Computed values

Calculations on aluminium antimonide with revPBE+D3 yield a shear modulus (isotropic average) of 29.7 GPa, a tensile modulus (isotropic) of 75.8 GPa, a ν_iso of 0.277, a C11 of 83.2 GPa, a C12 of 43.4 GPa and a C13 of 43.4 GPa. Measurements on it find a shear modulus of 32.5 GPa (isotropic average), a Young's modulus of 79.4 GPa (zincblende, isotropic polycrystal average), a Poisson's ratio of 0.33 (zincblende), a C11 of 89.39 GPa (sphalerite, 300 K, ultrasonic wave propagation) and a C12 of 44.27 GPa (single crystal, 300 K).
With r2SCAN+D4, we obtain for BaO11V6 in P63/mmc, hexagonal a shear modulus (isotropic average) of 96.1 GPa, a tensile modulus (isotropic) of 249 GPa, a ν_iso of 0.298, a C11 of 356 GPa, a C12 of 174 GPa and a C13 of 127 GPa.
With r2SCAN, we obtain for AlTi4N3 in P63/mmc a shear modulus (isotropic average) of 164 GPa, a tensile modulus (isotropic) of 391 GPa, a ν_iso of 0.194, a C11 of 437 GPa, a C12 of 108 GPa and a C13 of 108 GPa. As measured, it has a shear modulus of 127 GPa, a Young's modulus of 310 GPa (polycrystal, under 1 vol% TiN) and a Poisson's ratio of 0.22.
With revPBE, we obtain for pyrite-type NiS2 in Pa-3 a shear modulus (isotropic average) of 48.6 GPa, a tensile modulus (isotropic) of 122 GPa, a ν_iso of 0.257, a C11 of 139 GPa, a C12 of 56.3 GPa and a C13 of 56.3 GPa.
Calculations on CsCl-type LaAg in Pm-3m with vdW-DF3-opt2 yield a shear modulus (isotropic average) of 15.4 GPa, a tensile modulus (isotropic) of 42.4 GPa, a ν_iso of 0.375, a C11 of 67.7 GPa, a C12 of 51.2 GPa and a C13 of 51.2 GPa. Experimentally, it has a C11 of 60.3 GPa (270 K, elastic constant measurement) and a C12 of 43.2 GPa (270 K, elastic constant measurement).
With BEEF-vdW, we obtain for B1 potassium bromide a shear modulus (isotropic average) of 8.07 GPa, a tensile modulus (isotropic) of 20.3 GPa, a ν_iso of 0.259, a C11 of 32.9 GPa, a C12 of 4.6 GPa and a C13 of 4.6 GPa. Measurements on KBr (Fm-3m) find a shear modulus of 7.83 GPa (rock salt, 298 K, Hill average of single-crystal constants, ultrasonic pulse), a Young's modulus of 26.9 GPa (cubic, single crystal), a Poisson's ratio of 0.283 (NaCl structure, polycrystal, 298 K, Voigt-Reuss-Hill average of single-crystal constants, from single-crystal elastic constants), a C11 of 34.8 GPa (295 K) and a C12 of 5.8 GPa (adiabatic).
With rVV10, we obtain for andradite (Ca3Fe2O12Si3) a shear modulus (isotropic average) of 77.0 GPa, a tensile modulus (isotropic) of 195 GPa, a ν_iso of 0.269, a C11 of 253 GPa, a C12 of 85.3 GPa and a C13 of 85.3 GPa. As measured, it has a shear modulus of 90 GPa (andradite, garnet, single crystal, 298 K, 96 mol% andradite), a C11 of 289 GPa (andradite, garnet, single crystal, 298 K, 96 mol% andradite) and a C12 of 92 GPa (andradite, garnet, single crystal, 298 K, 96 mol% andradite).
Calculations on CsCl-type caesium iodide in Pm-3m, cubic with PBE+D3 yield a shear modulus (isotropic average) of 7.55 GPa, a tensile modulus (isotropic) of 18.8 GPa, a ν_iso of 0.243, a C11 of 24.0 GPa, a C12 of 6.3 GPa and a C13 of 6.3 GPa. As measured, it has a shear modulus of 7.37 GPa (CsCl type, 286 K, Hill average from single-crystal constants, ultrasonic pulse), a Young's modulus of 18 GPa (cubic, polycrystal, 293 K), a Poisson's ratio of 0.27 (cubic, 293 K, polycrystalline average calculated from single-crystal elastic data), a C11 of 24.5 GPa (CsCl structure, single crystal, 298 K, adiabatic, ultrasonic) and a C12 of 6.67 GPa (single crystal, 300 K).
With LDA, we obtain for hafnium tin carbide MAX phase in P63/mmc, hexagonal a shear modulus (isotropic average) of 96.6 GPa, a tensile modulus (isotropic) of 241 GPa, a ν_iso of 0.246, a C11 of 271 GPa, a C12 of 71.6 GPa and a C13 of 117 GPa. When it is measured, the Young's modulus is 237 GPa (211 MAX phase).
Calculations on scheelite-type BaMoO4 in I41/a with r2SCAN yield a shear modulus (isotropic average) of 25.5 GPa, a tensile modulus (isotropic) of 67.4 GPa, a ν_iso of 0.322, a C11 of 97.0 GPa, a C12 of 55.8 GPa and a C13 of 44.9 GPa.
Calculations on CoSb3 in Im-3 with OFR2 yield a shear modulus (isotropic average) of 65.5 GPa, a tensile modulus (isotropic) of 160 GPa, a ν_iso of 0.223, a C11 of 206 GPa, a C12 of 41.4 GPa and a C13 of 41.4 GPa. When CoSb3 (Im-3) is measured, the shear modulus is 60 GPa (skutterudite, 298 K, 99% dense), the Young's modulus is 148 GPa (skutterudite, 298 K, 99% dense) and the Poisson's ratio is 0.23 (skutterudite, 298 K, 99% dense).
With vdW-DF2, we obtain for Cu12Sb4S13 in I-43m a shear modulus (isotropic average) of 15.6 GPa, a tensile modulus (isotropic) of 42.1 GPa, a ν_iso of 0.349, a C11 of 64.4 GPa, a C12 of 37.8 GPa and a C13 of 37.8 GPa. In experiments on it, the Young's modulus is 34 GPa (tetrahedrite) and the Poisson's ratio is 0.34 (tetrahedrite, synthetic).